Compound & Symmetry & Functional & r2SCAN isobaric heat capacity at 300 K [J/(mol K)] & expt. \\
\hline
tetragonal molybdenum monoboride (MoB) & - & r2SCAN, quasi-harmonic to first order, at constant pressure, with the electrons' part, if any & 37.6 & heat capacity 39.4 J/(mol K) (polycrystal, 298.16 K, drop calorimetry) \\
Mg3Ni20P6 & Fm-3m & r2SCAN, quasi-harmonic to first order, at constant pressure, with the electrons' part, if any & 661 & - \\
Mo2P3 & P-6m2 & r2SCAN, quasi-harmonic to first order, at constant pressure, with the electrons' part, if any & 104.5 & - \\
AuCu3-type ThSn3 & Pm-3m & r2SCAN, quasi-harmonic to first order, at constant pressure, with the electrons' part, if any & 104.0 & - \\
α-PbF2 & Pnma & r2SCAN, quasi-harmonic to first order, at constant pressure, with the electrons' part, if any & 72.0 & heat capacity 72.26 J/(mol K) (alpha, 298.15 K) \\
strontium hydroxide (Sr(OH)2) & Pnma & r2SCAN+rVV10, quasi-harmonic to first order, at constant pressure, with the electrons' part, if any & 84.5 & heat capacity 74.9 J/(mol K) (298 K) \\
ZnNi2F6 & P42/mnm & r2SCAN, quasi-harmonic to first order, at constant pressure & 191.7 & - \\
SrHF & P-62m & r2SCAN, quasi-harmonic to first order, at constant pressure & 55.2 & - \\
K4BeSb2 & R-3m & r2SCAN+rVV10, quasi-harmonic to first order, at constant pressure & 168.7 & - \\
Li2ZrF6 & P-31m & r2SCAN+rVV10, quasi-harmonic to first order, at constant pressure & 189.9 & - \\
Th2Ir3Al9 & Cmcm & r2SCAN, quasi-harmonic to first order, at constant pressure, with the electrons' part, if any & 315 & - \\
Li5NdB16O28 & P1 & r2SCAN, quasi-harmonic to first order, at constant pressure, with the electrons' part, if any & 660 & - \\
B1 C1 Ti2 & P-3m1 & r2SCAN, quasi-harmonic to first order, at constant pressure & 69.2 & - \\
Mn2O2(SeO4) & C2 & r2SCAN, quasi-harmonic to first order, at constant pressure, with the electrons' part, if any & 164.7 & - \\
Au1 K1 Lu2 O4 & P-3m1 & r2SCAN+rVV10, quasi-harmonic to first order, at constant pressure & 169.6 & - \\
Ca1 Ge1 N2 & I-42d & r2SCAN, quasi-harmonic to first order, at constant pressure, with the electrons' part, if any & 75.2 & - \\